Calculated properties

Formula, Space group, Case, Theory, Remark, Result, experiment
4H-silicon carbide, P6₃mc, silicon-aluminum pair (Si_C–Al_Si), r2SCAN meta-GGA, Al_Si–Si_C(+4) may not be converged, transition level above valence band (+4/+1) -0.32 eV, -
trigonal PtAl₅, P3̄m1, cell parameters taken from NiAl₅, DFT (PBEsol), without LO-TO splitting, highest zone-center phonon 381 cm-1, -
PdTe2, P-3m1, +1% uniaxial strain along [11-20], rSCAN, -, calculated band gap 0.00 eV, "unstrained PdTe2 (P-3m1): band gap 0 eV (a metal, no gap)"
tetragonal Ba₃Cu₂O₄F₂, I4/mmm, -, r2SCAN meta-GGA, -, vibrational free energy (50 K) 41 meV/atom; vibrational free energy (100 K) 38 meV/atom; vibrational free energy (200 K) 23 meV/atom; vibrational free energy (600 K) -119 meV/atom; vibrational free energy (1000 K) -333 meV/atom, -
monoclinic LiSn₂IBr₄, C2/m, -, r²SCAN+rVV10, -, field gradient Vzz (I) -30.6 ×10²¹ V/m²; field gradient's asymmetry (I) 0.53; quadrupole coupling size (I) 509 MHz; highest NQR line (I) 146 MHz, -
orthorhombic Sr₃AlSb₃, Cmce, cobalt incorporated on the aluminum sublattice (Co_Al), HSE06 hybrid DFT, -, transition level above valence band (0/-1) 0.13 eV; transition level below conduction band (0/-1) 0.89 eV, -
orthorhombic ordered HgSe₀.₂₅S₀.₇₅, Pmn2₁, -, r²SCAN+rVV10, -, shear modulus 13 GPa; Young's modulus 35.4 GPa, -
tetragonal MgHfPd₆, P4/mmm, -, r2SCAN meta-GGA, -, "electrons per atom (filled shells, Hf 5d) 2.7; band centre from the Fermi level (filled shells, Hf 5d) -3.06 eV; electrons per atom (filled shells, Pd 4d) 9.4; band centre from the Fermi level (filled shells, Pd 4d) -2.71 eV", -
Sn2Ta2O9, P2/m, -, r2SCAN meta-GGA, -, bulk modulus 189 GPa, -
orthorhombic tetraindium tritelluride, Pnnm, -, BEEF-vdW, -, lattice constant a 13.247 Å; lattice constant b 16.505 Å; lattice constant c 4.538 Å, "a = 12.756, b = 15.63, c = 4.441 Å (diffraction, on the paper's own axes)"
GaSe, C2/m, "P on Se's site, site 4i at 0.34 0 0.32", r²SCAN+rVV10 with HSE06 band edges, -, zero phonon line (electron capture at charge 0) 1.68 eV; relaxation energy (electron capture at charge 0) 0.36 eV; mean phonon energy (electron capture at charge 0) 23 meV; lower bound on the Huang Rhys factor (electron capture at charge 0) 15.5; classical barrier to nonradiative capture (electron capture at charge 0) 1.19 eV; emission peak if radiative (electron capture at charge 0) 1.32 eV, -
tetragonal Ca₂Pt₄GaSi₃, P4̄m2, -, r2SCAN meta-GGA, -, interband ε2 (3 eV) 7.5; interband ε2 (5 eV) 6.5, -
tetragonal Li₂RuO₄, P4₁22, -, r2SCAN meta-GGA, -, volume 10.4 Å³/atom, -
hexagonal Rb₃Se₂S, P6̄2m, -, r²SCAN+rVV10, -, electron mass (in the ab plane) 2.1 m_e; electron mass (along c) 0.16 m_e, -
monoclinic boron oxyfluoride, Cm, -, r2SCAN meta-GGA, -, powder d 0.79 pm/V; largest d with pump and harmonic polarised alike 1.24 pm/V; Miller ratio 0.591 pm/V, -
Ge₂Bi₂Se₅, -, 2D sheet, DFT (PBEsol), -, hole mass (harmonic mean over directions) 0.744 m_e, -
orthorhombic Ba₂InO, Cmcm, -, r²SCAN+rVV10, -, field gradient Vzz (In) 11.2 ×10²¹ V/m²; field gradient's asymmetry (In) 0.68; quadrupole coupling size (In) 209 MHz; highest NQR line (In) 33.5 MHz; field gradient Vzz (O) -2.17 ×10²¹ V/m²; field gradient's asymmetry (O) 0.58, -
orthorhombic GaCr₃N₂, Cmcm, -, r2SCAN meta-GGA, -, states at the Fermi level 0.33 per eV per atom, -
rhombohedral BaAgZn₂, R3̄m, "neutral interstitial nitrogen (Nᵢ), 32-atom simulation cell", DFT (PBEsol), -, density of states within about 0.4 eV of the Fermi level 0.550 states/eV per atom, -
monoclinic AgMnO₂, C2/m, "biaxial ε∥ = -1%, (100) plane", r2SCAN meta-GGA, not the ground state, calculated band gap 0.39 eV, "unstrained AgMnO2 (C2/m): band gap 1.43 eV (powder, indirect optical transition)"
trigonal LiTbCu₂P₂, P3̄m1, -, r2SCAN meta-GGA, -, resistivity at 300 K 37.0 μΩ cm, -
tetragonal ordered In₀.₂Al₀.₈P₀.₆As₀.₄, I4̄m2, cell parameters taken from InGa₄P₃As₂, r2SCAN meta-GGA, -, calculated band gap 1.56 eV, -
triclinic Sr₃YCr₂O₈, P1, -, r²SCAN+U shifted to the HSE06 gap, -, refractive index at long wavelengths 2.17; electronic permittivity 4.72; refractive index at 589 nm 3.08; birefringence at long wavelengths 0.374; birefringence at 589 nm 2.284; onset of direct absorption at 1 per μm 2.09 eV, -
Hf5Sn3 on CdZnTe2(001), -, -, r²SCAN with HSE06 band edges, this method failed its lab check, electron barrier 0.62 eV; hole barrier 0.86 eV, -